DFT results

fibrous red phosphorus (P) / r2SCAN + spin-orbit coupling / undoped Seebeck coefficient at 900 K: 50 uV/K
Sr2Bi2O7 (Imma), Bi vacancy, site 4d at 0.25 0.25 0.75, in equilibrium with the phases into which the crystal would decompose / r2SCAN with HSE06 band edges (remark: further charges may be stable) / E_form (E_F at midgap): 3.41 eV
Ga2SnTe4 (C2/m) / DFT-PBEsol / incompressibility: 27 GPa
KYbW2O8 (C2/c) / r2SCANh / computed VBM–CBM gap: 3.31 eV
Li7RbGe8 (P6_3mc) / DFT (r2SCAN) / formation energy relative to the convex hull: 34 meV per atom / cohesive energy of the solid: 2.95 eV per atom / theoretical density: 3.54 g/cm³
Al3RuLa2 (R-3m) / DFT (r2SCAN) / real part of the dielectric function at 633 nm: -3.4 / imaginary part of the dielectric constant at a wavelength of 633 nm: 24
AuLaBaTeSe2 (Cmcm), Mg substitutional on La / r2SCAN+rVV10 with HSE06 band edges / (0/-1) defect level above the top of the valence band: 0.03 eV / (0/-1) defect level below the bottom of the conduction band: 1.74 eV
Pd3Se2(0001) (R32), 5.2 Å thick film / DFT (r2SCAN) (remark: doubtful: it includes the strain energy of another functional's geometry) / γ_surf: 1.00 J/m2
ZnMgO2 (R-3m) / DFT (r2SCAN) / valence-band hole effective mass within the ab plane: 2.5 m0 / c-axis hole effective mass: 1.9 m0
LiInS2 (Pna21) / LAK / cell parameter a: 6.989 Å / cell length b: 8.129 Å / c lattice constant: 6.587 Å; vs expt.: a = 6.874, b = 8.033, c = 6.462 Å (orthorhombic wurtzite-type (beta-NaFeO2 type), Pna21 setting, X-ray diffraction, on the paper's own axes)
NpBaO4 (Pbcm) / r2SCAN+rVV10 / average volume per atom: 15.7 Å^3/atom
ZnPt4Ca2Si3 (P-4m2) / DFT (r2SCAN) / ⟨V_Bader⟩(Ca): 12.9 Å3 / ⟨V_Bader⟩(Pt): 24.9 Å3 / ⟨V_Bader⟩(Zn): 12.8 Å3 / ⟨V_Bader⟩(Si): 12.7 Å3